Simulation summary

When Li3Dy2ErSe6 (space group C2/m) is calculated with hybrid DFT (HSE06) (remark: 4f levels left out), the computed least direct gap is 2.97 eV.
When BaMgHgCl6 (space group P312) is calculated with hybrid DFT (HSE06), the computed least direct gap is 4.33 eV, the computed band gap with spin-orbit coupling is 4.20 eV and the computed least direct gap with spin-orbit coupling is 4.30 eV.
We ran hybrid DFT (HSE06) on CuSeO3 (space group P21/c) and found that its computed least direct gap is 3.68 eV.
When indium monotelluride (space group R3m) is calculated with hybrid DFT (HSE06), the computed least direct gap is 1.02 eV, the computed band gap with spin-orbit coupling is 0.91 eV and the computed least direct gap with spin-orbit coupling is 0.91 eV. Experiment gives InTe (I4/mcm) a band gap of 0.22 eV (polycrystal, optical absorption).
When SbOSe (space group C2/m) is calculated with hybrid DFT (HSE06), the computed least direct gap is 1.56 eV and the computed band gap with spin-orbit coupling is 1.01 eV.
We ran HSE06+D3 on Al2GeTe4 (space group R-3m) and found that its computed least direct gap is 1.58 eV, its density is 5.12 g/cm³ and its energy above competing phases is 62 meV/atom.
When FeTiAsO6 (space group P-31c) is calculated with hybrid DFT (HSE06), the computed least direct gap is 3.26 eV.
We ran hybrid DFT (HSE06) on BaV3O8 (space group P-1) and found that its computed least direct gap is 2.77 eV.